## CdCl2 (cadmium dichloride) [R-3m, no. 166], sheet, 2 layers
DFT (LDA) results
cleavage energy Ecl: 0.22 J/m2

## La2YPd2 [P4/mbm]
DFT-r2SCAN results
electric field gradient (EFG) Vzz at lanthanum nuclei: 7.48 ×10²¹ V/m²
EFG asymmetry parameter η at the La site: 0.53
modulus of the lanthanum nuclear quadrupole coupling e²Qq/h: 37.3 MHz
highest pure quadrupole resonance frequency of lanthanum: 7.75 MHz
electric field gradient (EFG) Vzz at yttrium nuclei: 1.69 ×10²¹ V/m²
EFG asymmetry parameter η at the Y site: 0.00

## RhPtGa4 [P4/mmm, no. 123]
DFT-r2SCAN results
number of electrons in occupied 4p states per Ga atom: 1.9
occupied Ga 4p band centre relative to EF: -3.89 eV

## Ba(AsF6)2 [P1], F vacancy, site 1a at 0.89 0.35 0.21, in the growth that favours it most
r2SCAN+rVV10 with HSE06 band edges results
charge-state +1 formation energy (EF at the VB maximum): -2.65 eV
charge-state 0 formation energy (EF at the VB maximum): 1.57 eV
charge-state -1 formation energy (EF at the VB maximum): 6.60 eV

## RbZn(SO4)Cl [P21/c, no. 14]
DFT-r2SCAN results
volume per atom: 18.3 Å³/atom
observed: volume 18.04 Å³/atom (diffraction)

## SrZn2In5 [Immm, no. 71]
DFT-r2SCAN results
intensity reflection coefficient at 450 nm: 75 %
intensity reflection coefficient at 550 nm: 77 %
intensity reflection coefficient at 633 nm: 77 %
intensity reflection coefficient at 650 nm: 77 %

## Cd4S2SeTe [I-4m2], at 1.5 GPa
DFT-PBEsol results
calculated energy gap: 0.00 eV

## CsNaMoO4·2H2O [P212121, no. 19], (010) facet, terminated by half a layer of O over H, half a layer of O and MoOH
DFT-r2SCAN results
outward relaxation of surface O atoms relative to the slab center: -0.16 Å